{"formula": "HCNO (C2/c, Z = 12, 293 K, diffraction)", "source": "measured", "cell volume [Å³]": 484.1}
{"formula": "CdIn2O4 (alloy, Fd-3m, Z = 8, combined neutron and X-ray Rietveld refinement)", "source": "measured", "cell volume [Å³]": 769.7}
{"formula": "Ba2V2Te2O11 (P21/m, Z = 2, 293 K, diffraction)", "source": "measured", "cell volume [Å³]": 550}
{"formula": "Nd6Mg23C (Fm-3m, Z = 4, 298 K, diffraction)", "source": "measured", "cell volume [Å³]": 3019}
{"formula": "C5H4N3O2 (P-1, Z = 2, 100 K, diffraction)", "source": "measured", "cell volume [Å³]": 295.9}
{"formula": "SrIrO3 (orthorhombic perovskite, Pnma, 20 atoms per cell, Pbnm setting)", "source": "measured", "cell volume [Å³]": 244.8}
{"formula": "VPd3 (I4/mmm, Z = 2, diffraction)", "source": "measured", "cell volume [Å³]": 114.7}
{"formula": "PuAl2 (MgCu2 type, Fd-3m, 24 atoms per cell, Pu-rich limit)", "source": "measured", "cell volume [Å³]": 481.5}
{"formula": "KSbF6 (cubic, Ia-3, 64 atoms per cell)", "source": "measured", "cell volume [Å³]": 1046}
{"formula": "TiAl2Cl8 (C2/c, Z = 4, diffraction)", "source": "measured", "cell volume [Å³]": 1177}
{"formula": "ZnCr2S4 (spinel, Fd-3m, 56 atoms per cell)", "source": "measured", "cell volume [Å³]": 994.9}
{"formula": "HoCuSi (P63/mmc, 6 atoms per cell, diffraction)", "source": "measured", "cell volume [Å³]": 109}
{"formula": "Lu2V2O7 (Fd-3m, Z = 8, powder XRD)", "source": "measured", "cell volume [Å³]": 982.1}
{"formula": "CsGdMnSe3 (Cmcm, 24 atoms per cell, 153 K, diffraction)", "source": "measured", "cell volume [Å³]": 743.5}
{"formula": "ZrCl (R-3m, hexagonal axes, Z = 6, diffraction)", "source": "measured", "cell volume [Å³]": 268.5}
{"formula": "GdB4 (P4/mbm, 20 atoms per cell, 295 K, powder XRD)", "source": "measured", "cell volume [Å³]": 206.5}